Simulation summary

When B3 beryllium selenide is calculated with r2SCAN, the wavenumber of the most intense Raman band in the region above 50 cm⁻¹ is 493 1/cm, the Raman efficiency of the most intense line above 50 cm⁻¹ is 238.5 10⁻⁹ per cm and steradian, the differential Raman cross-section per unit volume summed over all non-LO lines above 50 cm⁻¹ is 238.5 10⁻⁹ per cm and steradian, the integrated intensity of the strongest Raman peak relative to the total above 50 cm⁻¹ (LO modes excluded) is 100 % and the frequency of the highest optical mode at q = 0 neglecting LO–TO splitting is 493 1/cm. Experimentally, BeSe (F-43m) has a highest zone-centre phonon of 501 cm⁻¹ (film, Raman scattering). We ran r2SCAN on Sr2OF2 (space group P-3m1, No. 164) and found that its wavenumber of the most intense Raman band in the region above 50 cm⁻¹ is 189 1/cm, its Raman efficiency of the most intense line above 50 cm⁻¹ is 21.9 10⁻⁹ per cm and steradian, its differential Raman cross-section per unit volume summed over all non-LO lines above 50 cm⁻¹ is 34.9 10⁻⁹ per cm and steradian, its integrated intensity of the strongest Raman mode normalized to the total spectral area is 63 % and its frequency of the highest optical mode at q = 0 neglecting LO–TO splitting is 367 1/cm. When KSbS2 (space group C2/c, No. 15) is calculated with r2SCAN, the wavenumber of the most intense Raman band in the region above 50 cm⁻¹ is 330 1/cm, the Raman efficiency of the most intense line above 50 cm⁻¹ is 1491.0 10⁻⁹ per cm and steradian, the differential Raman cross-section per unit volume summed over all non-LO lines above 50 cm⁻¹ is 3911.7 10⁻⁹ per cm and steradian, the integrated intensity of the strongest Raman peak relative to the total above 50 cm⁻¹ (LO modes excluded) is 38 % and the frequency of the highest optical mode at q = 0 neglecting LO–TO splitting is 335 1/cm.